Simulation summary

Calculations on Ba4Ca3 [I4/mmm, tetragonal] with DFT-r2SCAN yield a barium 5d density of states at the Fermi energy per eV per barium atom of 0.79 and a calcium 3d density of states at the Fermi energy per eV per calcium atom of 0.30. Calculations on Ag7Ga [Fmmm, orthorhombic] with r2SCAN+SOC yield a formation enthalpy of 0.00 eV atom⁻¹. Calculations on HfNb [Imma, orthorhombic] with DFT-r2SCAN yield a ρλ product along the least favorable axis of 11.5 ×10⁻¹⁶ Ω m². Calculations on Ag2Cu2MgSr [P-3m1, trigonal] with DFT-r2SCAN yield a lowest optical-branch frequency at the BZ center (negative for an imaginary mode) of 60.00 cm-1. Calculations on C20H30MnN16O4S2 [P-1] with r2SCAN+rVV10 yield an electron DOS mass m_de of 17 m_0, a CB effective density of states at room temperature of 1.7e+21 per cm³, a CB1–CB2 separation within the CBM spin channel of 0.02 eV, an exchange splitting between the conduction band minima of the two spin channels of 0.00 eV, a hole DOS mass m_dh of 13 m_0 and an effective density of states in the valence band at room temperature of 1.1e+21 per cm³. Calculations on wolframite-type manganese molybdate (-2.25% biaxial strain in the (001) plane, other dimensions held) with DFT-r2SCAN yield an average nearest-neighbor distance of 1.867 angstrom, a minimum first-shell coordination distance d_min of Mo of 1.793 angstrom and a first-shell Mo bond distance (max.) of 2.139 angstrom. With DFT-PBEsol, we obtain for CuMg2Pt3 [P-3m1, trigonal] a lowest optical-branch frequency at the BZ center (negative for an imaginary mode) of 44.83 cm-1. With DFT-r2SCAN, we obtain for IrMo2Ti8 [C2/m, monoclinic] a titanium 3d density of states at the Fermi energy per eV per titanium atom of 1.00, a molybdenum 4d density of states at the Fermi energy per eV per molybdenum atom of 0.54 and an iridium 5d density of states at the Fermi energy per eV per iridium atom of 0.14. With DFT-r2SCAN, we obtain for BaMgSi [Pnma, orthorhombic] (remark: may be too low, without LO-TO splitting) a maximum phonon frequency of 275 cm-1. With DFT-PBEsol, we obtain for Ag2Cs2S4Ti [C222, orthorhombic] an atomic volume of 26.7 Å3/atom. In the lab, Ag2Cs2S4Ti (P42/mcm) shows a volume of 27.35 Å³/atom (153 K, diffraction). With Boltzmann equation in r2SCAN+U, with Ni's mass set to 12, we obtain for BaHo2NiO5 [Immm, orthorhombic] (temperature: 300, mass of: Ni, mass: 12.0) (remark: without scattering by spins) a r2SCAN+U phonon thermal conductivity in the b direction at room temperature from the Boltzmann transport equation with one element's atomic mass changed of 3.84 W m⁻¹ K⁻¹ and a κ_L along c at room temperature (r2SCAN+U BTE, modified mass for one element) of 3.20 W m⁻¹ K⁻¹. With DFT-r2SCAN, we obtain for Hf3In4 [P4/mbm, tetragonal] an unscreened intraband plasma energy of 2.26 eV, a minimum Drude plasma frequency over polarization directions of 2.05 eV, a lowest plasmon excitation energy of 13.80 eV, an absorptance averaged over the solar spectrum in the opaque limit of 41 %, a visible light transmittance of a 10 nm film of 16 % and a hyperbolic bandwidth of 0.00 eV. Calculations on Ag2Y3 [I4/mmm, tetragonal] with DFT-r2SCAN yield a Bader volume averaged over Y sites of 21.1 Å3 and a Bader volume averaged over Ag sites of 31.9 Å3. With DFT-r2SCAN, we obtain for Ta5TiW6 [Immm, orthorhombic] an elastic tensor component C44 of 65.8 GPa, an elastic tensor component C55 of 77.3 GPa and an elastic tensor component C66 of 66.7 GPa. With DFT-r2SCAN, we obtain for Cu3Sc [Pmmn, orthorhombic] a root-mean-square band velocity at E_F of 5.45 10⁵ m/s, a plasma frequency along the a axis of 5.10 eV, a plasma frequency for light polarized along b of 5.40 eV and a plasma frequency for light polarized along c of 3.83 eV. With DFT-HSE06, we obtain for InS3Sc [P2_1/m, monoclinic] (on the lattice of ScInSe3) a theoretical E_g^dir of 2.787 eV.